Calculated properties

Experimentally, CH4N2O (P-421m) at ambient pressure has an optical gap of 6.18 eV (optical data). When urea (CH4N2O) [P-421m] (at 1 GPa) is calculated with HISS, the calculated band gap is 7.57 eV.
We ran HSE on Zr8Pd [I4/mmm, tetragonal] (lattice parameters set to Ta8Pd values) and found that its calculated band gap is 0.00 eV.
When K4BaSb2 [R-3m, rhombohedral] is calculated with r2SCAN+rVV10, the calculated band gap is 1.20 eV.
As measured, Ba3V2O8 (R-3m) has an optical gap of 3.57 eV (powder, diffuse reflectance edge). When Ba3V2O8 [R-3m] is calculated with PBE0, the calculated band gap is 6.27 eV.
When ScHfRuPt [F-43m] is calculated with HISS+SOC, the calculated band gap is 0.00 eV.
When wurtzite-derived Mg2SbN3 is calculated with r2SCANh, the calculated band gap is 2.64 eV.
We ran vdW-DF-cx+U on La3ScPt4 [P4/mmm] (on the lattice of Ca3ScPt4) and found that its calculated band gap is 0.00 eV.
We ran HSE on Sc3O3(AsO4) [R3m, rhombohedral] and found that its calculated band gap is 6.25 eV.
When KAgPo [P4/nmm, tetragonal] is calculated with M06-SX, the calculated band gap is 0.74 eV.
We ran r2SCANh on titanium nitride iodide (TiNI) [P4/nmm, tetragonal] and found that its calculated band gap is 1.07 eV.
When CuGeON [Pmc2_1, orthorhombic] is calculated with r2SCAN+rVV10, the calculated band gap is 1.17 eV.
When RbNa2H3 [Immm] (on the lattice of CsNa2H3) is calculated with GGA-PBEsol, the calculated band gap is 2.76 eV.
Experimentally, unstrained AlAs (phase not stated) has a band gap of 2.23 eV (4 K, indirect). We ran HSEsol+SOC on NiAs-type aluminium arsenide (under uniaxial strain of -2% in the [0001] direction) and found that its calculated band gap is 0.00 eV.
When TlGe2Sb [I-42d, tetragonal] is calculated with optB88-vdW, the calculated band gap is 0.00 eV.
When GaTaN2 [P6_3/mmc, hexagonal] is calculated with r²SCAN, the calculated band gap is 0.54 eV.
We ran r2SCAN+SOC on TaInF6 [Fm-3m, cubic] and found that its calculated band gap is 3.97 eV.
We ran HSE on Zr8N3O2(110) [C2/m, monoclinic] (film 16.5 angstroms in thickness) and found that its calculated band gap is 0.00 eV.
We ran HSE on VRuCoSi3 [R3m, rhombohedral] and found that its calculated band gap is 0.00 eV.
When aluminium arsenate (AlAsO4) [C222_1, orthorhombic] is calculated with GGA-PBEsol, the calculated band gap is 3.96 eV.
We ran HSE on gallium orthovanadate (GaVO4) [Pnc2, orthorhombic] and found that its calculated band gap is 3.38 eV.
We ran HSE on Ag2CdSiSeS3 [Cm, monoclinic] and found that its calculated band gap is 1.86 eV.
When MgCd5Te6 [P3m1, trigonal] is calculated with DD-r2SCANH, the calculated band gap is 2.12 eV.
When HfP2S8 [P-4n2, tetragonal] is calculated with HSE, the calculated band gap is 2.49 eV.
When BaPtAs2O8 [C2/m, monoclinic] is calculated with HSE, the calculated band gap is 3.34 eV.
When Fr4PuO5 [I4, tetragonal] is calculated with HSE, the calculated band gap is 3.11 eV.
When Ba12Pt5Ag [C2/m, monoclinic] is calculated with r2SCAN+rVV10, the calculated band gap is 0.00 eV.
We ran DD-RSH-CAM on ordered MgSe0.2S0.4Te0.4 [Imm2, orthorhombic] and found that its calculated band gap is 3.21 eV.
In the lab, Lu2CdS4 (Fd-3m) shows a band gap of 2.5 eV (powder, 300 K, optical). When Lu2CdS4 thiospinel is calculated with HSE, the calculated band gap is 2.15 eV.
We ran HSE06+D3 on nitrogen oxide trifluoride (NOF3) [Pnma, orthorhombic] and found that its calculated band gap is 8.26 eV.
We ran HSE on Ce4YN5 [I4/mmm, tetragonal] and found that its calculated band gap is 0.00 eV.
We ran GW (G0W0@r2SCAN) on Sr2SnSe3 [Immm, orthorhombic] and found that its calculated band gap is 2.21 eV.
As measured, BaTiS3 (hexagonal, P63cm) has a band gap of 0.3 eV (approximate value). When BaTiS3 [P21/m] is calculated with HSE, the calculated band gap is 1.82 eV.